First-principles data

* film of trigonal selenium (10-10) on tetragonal InGaSb2 (100) [zincblende (110)]: r2SCAN+rVV10 with HSE06 band edges valence offset (film less substrate) -0.736 eV, conduction offset (film less substrate) 0.727 eV
* NiAsO4·H2O (C2/c): r2SCAN+U calculated least direct gap 1.19 eV
* RbMnGaF6 (P312, trigonal): r2SCAN+U bulk over shear modulus 2.59, longitudinal sound speed 3.96 km/s, transverse sound speed 2.00 km/s, mean sound speed 2.24 km/s, Debye temperature 260 K, minimum lattice thermal conductivity 0.67 W/(m K)
* Ba2ScBiHf2O9 (Cmmm, orthorhombic): optB88-vdW mean electron effective mass 0.66 electron masses
* YGe2TaO8 (I-4m2, tetragonal): HSE06 calculated smallest direct gap 5.611 eV
* IrCo2Ni8 (C2/m), -3% uniaxial strain along [010]: r2SCAN density of states within about 0.4 eV of the Fermi level 0.993 states/eV per atom, spin polarisation near the Fermi level -63.75 %, largest spin moment on one atom 1.973 μB
* PdBi2/1L MoSSe (Se side down) contact: r2SCAN+rVV10 with HSE06 band edges (remark: this method failed a lab check: a barrier's change between two contacts, against spectra) electron barrier 0.494 eV, hole barrier 1.45 eV
* CuCr2(P2O7)2 (P21/c, monoclinic): r2SCAN+U elastic constant (C44) 41.6 GPa, elastic constant (C55) 47.3 GPa, elastic constant (C66) 74.1 GPa, elastic constant (C15) -19.2 GPa, elastic constant (C25) -3.7 GPa, elastic constant (C35) -15.3 GPa
* Y8GeAs3Se4 (R-3m, rhombohedral): r2SCAN reflectance (450 nm) 30 %, reflectance (550 nm) 25 %, reflectance (633 nm) 25 %, reflectance (650 nm) 25 %
* La (P4/mmm): r2SCAN+rVV10 volume 37.2 Å³ per atom [experiment: La (Fm-3m): volume = 37.30 Å³/atom (diffraction)]
* NaAtO2F2 (Cmcm): r2SCAN energy above hull 0.0 meV/atom, density 5.38 g/cm³, formation energy with spin-orbit coupling -1.445 eV/atom
* tetragonal Cr2B, single aluminum impurity atom: r2SCAN (remark: it replaces Cr) heat of solution at saturation 0.60 eV, change of volume 2.8 Å³ per solute atom
* BiSc4Te2Se (P2/m, monoclinic): r2SCAN absorption of a small sphere in water (400 to 700 nm) 16 μm²/μm³, absorption of a small sphere in water (700 to 1350 nm) 11 μm²/μm³
* RbTmS2 (R-3m, rhombohedral), conduction-band electrons: HSE06 Seebeck coefficient at 300 K (doping 1e+18 per cm³) -524 μV/K, Seebeck coefficient at 300 K (doping 1e+19 per cm³) -327 μV/K, Seebeck coefficient at 300 K (doping 1e+20 per cm³) -147 μV/K, Seebeck coefficient at 300 K (doping 1e+21 per cm³) -39 μV/K
* KLi2BO3 (Pnma, orthorhombic), (1 0 0) face, top layer K, then O, from the bulk band edges: HSE06 surface ionization energy 5.42 eV
* K2Tl2Se2S (C2/m, monoclinic): r2SCAN+rVV10 mean Bader charge (K) 0.82 e, mean Bader charge (Tl) 0.56 e, mean Bader charge (Se) -0.92 e, mean Bader charge (S) -0.92 e
* Li2Pb3HfS6 (C2/m, monoclinic): r2SCAN shifted to the HSE06 gap with spin–orbit coupling refractive index at long wavelengths 2.97, electronic permittivity 8.82, refractive index at 589 nm 3.44, birefringence at long wavelengths 0.266, birefringence at 589 nm 0.442, onset of direct absorption at 1 per μm 2.11 eV
* anatase (TiO2): r2SCAN, harmonic (remark: without LO-TO splitting) highest zone-center phonon frequency 631 cm⁻¹ [experiment: highest zone-centre phonon = 639 cm⁻¹ (anatase, powder, Raman)]
* Sc5Ga3 (C2/m, monoclinic): r2SCAN mean Bader basin volume (Sc) 14.3 Å³, mean Bader basin volume (Ga) 31.9 Å³
* La2AsSe (P4/mmm): LDA formation energy -1.84 eV per atom
* MnPd4 (P-1), +1% uniaxial strain along [010]: PBEsol+DMFT largest lasting moment of a d shell in the paramagnet 4.144 μB, largest instantaneous moment of a d shell 4.216 μB
* KIrH2Cl8 (P-1, triclinic): r2SCAN+rVV10 hole mass (at 5° from b) 4.1 m_e, hole mass (at 7° from the normal to the ab plane) 12 m_e, hole mass (at 4° from the normal to the bc plane) 19 m_e
* CoGa2O4 (Imma, orthorhombic): r2SCAN+rVV10, with HSE06's ε∞ static dielectric constant 10.3 [experiment: CoGa2O4 (spinel, Fd-3m): static permittivity = 9.2 (single crystal, 0.2-9.2 GHz)]
* Y4Pt2O (P21/m, monoclinic): r2SCAN interband ε2 (0.5 eV) 73, interband ε2 (0.75 eV) 45, interband ε2 (1 eV) 28, interband ε2 (1.25 eV) 23, interband ε2 (1.5 eV) 17, interband ε2 (2 eV) 11
* Hf7SiO16 (P1, triclinic): r2SCAN net magnetic moment 0.00 μB per atom
* Mg2CdSeS2 (Cmc21, orthorhombic), cadmium monovacancy, under the most favorable growth conditions for the defect: r2SCAN+rVV10 with HSE06 band edges formation energy with Fermi level at valence band top (charge -2) 5.77 eV
* Y2PoO2 (I4/mmm, tetragonal): r2SCAN hole mass (in the ab plane) 0.25 m_e, hole mass (along c) 8.3 m_e
* CaAu2Ga (R-3m, rhombohedral): r2SCAN unscreened plasma energy of free electrons 6.85 eV, least unscreened plasma energy over polarisations 4.49 eV, lowest plasmon 2.98 eV, width of clear window above plasmon 0.00 eV, plasmonic quality −ε1/ε2 at 633 nm 1.7, sunlight absorbed by an opaque piece 29 %
* Ca2CuAu7 (P-4m2): r2SCAN colour CIELAB (L*) 77, colour CIELAB (a*) 2, colour CIELAB (b*) 7, colour CIELAB (C*) 8
* CsLaZnTe3 (Cmcm, orthorhombic): r2SCAN+rVV10 electron mass (along a) 0.28 m_e, electron mass (along c) 0.78 m_e, electron mass (along b) 3.5 m_e
* ordered ScMgIn0.5Ga0.5 (P-6m2, hexagonal): r2SCAN plasma frequency 3.41 eV, rms Fermi velocity 3.78 ×10⁵ m/s, resistivity times mean free path 18.3 ×10⁻¹⁶ Ω m², lowest plasma frequency 3.31 eV, highest plasma frequency 3.47 eV, resistivity times mean free path along best axis 17.4 ×10⁻¹⁶ Ω m²
* amorphous SiSbSe (atomic ratio Si:Sb:Se = 19:27:54): r2SCAN+rVV10 (remark: a learned potential made the glass; this method failed its lab check; its conductivities tend to be low) Allen-Feldman thermal conductivity (100 K) 0.113 W/(m K), Allen-Feldman thermal conductivity (150 K) 0.120 W/(m K), Allen-Feldman thermal conductivity (200 K) 0.123 W/(m K), Allen-Feldman thermal conductivity (250 K) 0.125 W/(m K), Allen-Feldman thermal conductivity (400 K) 0.127 W/(m K), Allen-Feldman thermal conductivity (500 K) 0.128 W/(m K)